DFT results

With PET-OMat-S (machine-learned potential), we obtain for trigonal TiV3Pb2Ge2 [P3m1, No. 156] an elastic constant C44 of 76.35 GPa, a Poisson's ratio (Hill average) of 0.335, a longitudinal speed of sound in a polycrystal of 3.924 km/s, a transverse speed of sound in a polycrystal of 1.956 km/s and an elastic Debye temperature of 245.3 K.
Calculations on tetragonal ordered Cs0.2Rb0.8Br [I4/mmm, No. 139] with PET-OMat-S (machine-learned potential) yield an elastic constant C44 of 3.97 GPa, a Poisson's ratio (Hill average) of 0.281, a longitudinal speed of sound in a polycrystal of 2.462 km/s, a transverse speed of sound in a polycrystal of 1.360 km/s and an elastic Debye temperature of 126.9 K.
With MACE-MPA-0 (machine-learned potential), we obtain for hexagonal ScZrZn6 [P-6m2, No. 187] an elastic constant C44 of 42.73 GPa and a Poisson's ratio (Hill average) of 0.330.
Experiment gives Na (Im-3m) a C44 of 4.3 GPa. Calculations on Na [Im-3m] with MS2 yield an elastic constant C44 of 5.9 GPa and an elastic constant C66 of 5.9 GPa.
With MACE-MPA-0 (machine-learned potential), we obtain for tetragonal Nb2MoNi [P4/mmm, No. 123] an elastic constant C44 of 40.71 GPa, a Poisson's ratio (Hill average) of 0.374, a longitudinal speed of sound in a polycrystal of 5.339 km/s, a transverse speed of sound in a polycrystal of 2.394 km/s and an elastic Debye temperature of 320.9 K.
Calculations on tetragonal Ta3Ir4Co [P4/mmm, No. 123] with MACE-MPA-0 (machine-learned potential) yield an elastic constant C44 of 102.7 GPa, a Poisson's ratio (Hill average) of 0.349, a longitudinal speed of sound in a polycrystal of 4.635 km/s, a transverse speed of sound in a polycrystal of 2.231 km/s and an elastic Debye temperature of 300.0 K.
Calculations on tetragonal MgZrCu [P4/nmm, No. 129] with PET-OMat-S (machine-learned potential) yield an elastic constant C44 of 45.80 GPa, a Poisson's ratio (Hill average) of 0.257, a longitudinal speed of sound in a polycrystal of 4.712 km/s, a transverse speed of sound in a polycrystal of 2.696 km/s and an elastic Debye temperature of 335.0 K.
With PET-OMat-S (machine-learned potential), we obtain for tetragonal Mg6LaSc [P4/mmm, No. 123] an elastic constant C44 of 37.98 GPa, a Poisson's ratio (Hill average) of 0.223, a longitudinal speed of sound in a polycrystal of 5.021 km/s, a transverse speed of sound in a polycrystal of 2.998 km/s and an elastic Debye temperature of 339.8 K.
When HgS (cinnabar, P3121) is measured, the longitudinal speed of sound is 2.4 km/s and the transverse speed of sound is 1.27 km/s. When HgS (phase not stated) is measured, the Debye temperature is 152 K (calorimetric, extrapolated to 0 K). Calculations on tetragonal mercuric sulfide [I-4m2, No. 119] with r2SCAN yield an elastic constant C44 of 22.68 GPa, a Poisson's ratio (Hill average) of 0.385, a longitudinal speed of sound in a polycrystal of 3.249 km/s, a transverse speed of sound in a polycrystal of 1.406 km/s and an elastic Debye temperature of 159.3 K.
Calculations on tetragonal NbMnPt2 [I4/mmm, No. 139] with SevenNet-l3i5 (machine-learned potential) (remark: not the ground state) yield an elastic constant C44 of 88.18 GPa, a Poisson's ratio (Hill average) of 0.368, a longitudinal speed of sound in a polycrystal of 4.348 km/s, a transverse speed of sound in a polycrystal of 1.986 km/s and an elastic Debye temperature of 267.5 K.
Calculations on tetragonal ordered HgSn0.5Ge0.5P2 [I-4, No. 82] with PBEsol yield an elastic constant C44 of 46.08 GPa, a Poisson's ratio (Hill average) of 0.290, a longitudinal speed of sound in a polycrystal of 4.285 km/s, a transverse speed of sound in a polycrystal of 2.330 km/s and an elastic Debye temperature of 270.0 K.
Calculations on rhombohedral IrNi3Ag4 [R3m, No. 160] with PET-OMat-S (machine-learned potential) yield an elastic constant C44 of 36.00 GPa, a Poisson's ratio (Hill average) of 0.347, a longitudinal speed of sound in a polycrystal of 4.315 km/s, a transverse speed of sound in a polycrystal of 2.087 km/s and an elastic Debye temperature of 285.1 K.
With SevenNet-l3i5 (machine-learned potential), we obtain for tetragonal PdNi2In [I-4m2, No. 119] an elastic constant C44 of 58.74 GPa, a Poisson's ratio (Hill average) of 0.386, a longitudinal speed of sound in a polycrystal of 4.354 km/s, a transverse speed of sound in a polycrystal of 1.875 km/s and an elastic Debye temperature of 258.8 K.
With PBEsol, we obtain for tetragonal La2MnAlO6 [P4/mmm, No. 123] (remark: doubtful) an elastic constant C44 of 99.17 GPa, a Poisson's ratio (Hill average) of 0.277, a longitudinal speed of sound in a polycrystal of 7.014 km/s, a transverse speed of sound in a polycrystal of 3.898 km/s and an elastic Debye temperature of 582.5 K.
Calculations on tetragonal Pt2AgCu5 [P4/mmm, No. 123] with PET-OMat-S (machine-learned potential) yield an elastic constant C44 of 80.21 GPa, a Poisson's ratio (Hill average) of 0.357, a longitudinal speed of sound in a polycrystal of 4.228 km/s, a transverse speed of sound in a polycrystal of 1.993 km/s and an elastic Debye temperature of 280.0 K.
With PET-MAD-S 1.6 (machine-learned potential), we obtain for In3Ga3As4Bi2 [P3m1] an elastic constant C44 of 23.25 GPa, a Poisson's ratio (Hill average) of 0.287, a longitudinal speed of sound in a polycrystal of 3.683 km/s, a transverse speed of sound in a polycrystal of 2.013 km/s and an elastic Debye temperature of 218.5 K.
With PBEsol, we obtain for tetragonal InGa2AsSb2 [I-4m2, No. 119] an elastic constant C44 of 34.15 GPa, a Poisson's ratio (Hill average) of 0.279, a Vickers hardness (empirical estimate) of 4.094 GPa, a longitudinal speed of sound in a polycrystal of 3.983 km/s, a transverse speed of sound in a polycrystal of 2.205 km/s and an elastic Debye temperature of 239.7 K.
Calculations on rhombohedral GeCr2VS6 [R3, No. 146] with MACE-MPA-0 (machine-learned potential) yield an elastic constant C44 of 46.34 GPa, a highest zone-centre vibration of the computed cell of 289.8 cm⁻¹, a Poisson's ratio (Hill average) of 0.265, a longitudinal speed of sound in a polycrystal of 5.627 km/s, a transverse speed of sound in a polycrystal of 3.183 km/s and an elastic Debye temperature of 403.6 K.
With MACE-MPA-0 (machine-learned potential), we obtain for tetragonal MgTaRh2 [P4/mmm, No. 123] an elastic constant C44 of 68.31 GPa, a Poisson's ratio (Hill average) of 0.317, a longitudinal speed of sound in a polycrystal of 4.373 km/s, a transverse speed of sound in a polycrystal of 2.264 km/s and an elastic Debye temperature of 299.7 K.
With PET-OMat-S (machine-learned potential), we obtain for tetragonal Mn2CoZn [P4mm, No. 99] an elastic constant C44 of 113.5 GPa and a Poisson's ratio (Hill average) of 0.211.
With GFN1-xTB (tight binding), we obtain for Al5P2As3 [I-4m2] an elastic constant C44 of 41.91 GPa, a Poisson's ratio (Hill average) of 0.301, a Vickers hardness (empirical estimate) of 4.765 GPa, a longitudinal speed of sound in a polycrystal of 5.839 km/s, a transverse speed of sound in a polycrystal of 3.115 km/s and an elastic Debye temperature of 372.4 K.
With SevenNet-l3i5 (machine-learned potential), we obtain for rhombohedral MgSn3S2Se2 [R-3m, No. 166] an elastic constant C44 of 32.97 GPa, a Poisson's ratio (Hill average) of 0.322, a longitudinal speed of sound in a polycrystal of 3.974 km/s, a transverse speed of sound in a polycrystal of 2.036 km/s and an elastic Debye temperature of 234.0 K.
Calculations on tetragonal ordered Mg2Ga0.5In2.5 [P4/mmm, No. 123] with SevenNet-0 (machine-learned potential) yield an elastic constant C44 of 2.22 GPa, a Poisson's ratio (Hill average) of 0.464, a longitudinal speed of sound in a polycrystal of 2.893 km/s, a transverse speed of sound in a polycrystal of 0.752 km/s and an elastic Debye temperature of 88.90 K.
Calculations on Li2ZrCl6 [R-3] with SevenNet-l3i5+D3(BJ) (machine-learned potential) yield an elastic constant C44 of 5.04 GPa and a Poisson's ratio (Hill average) of 0.219.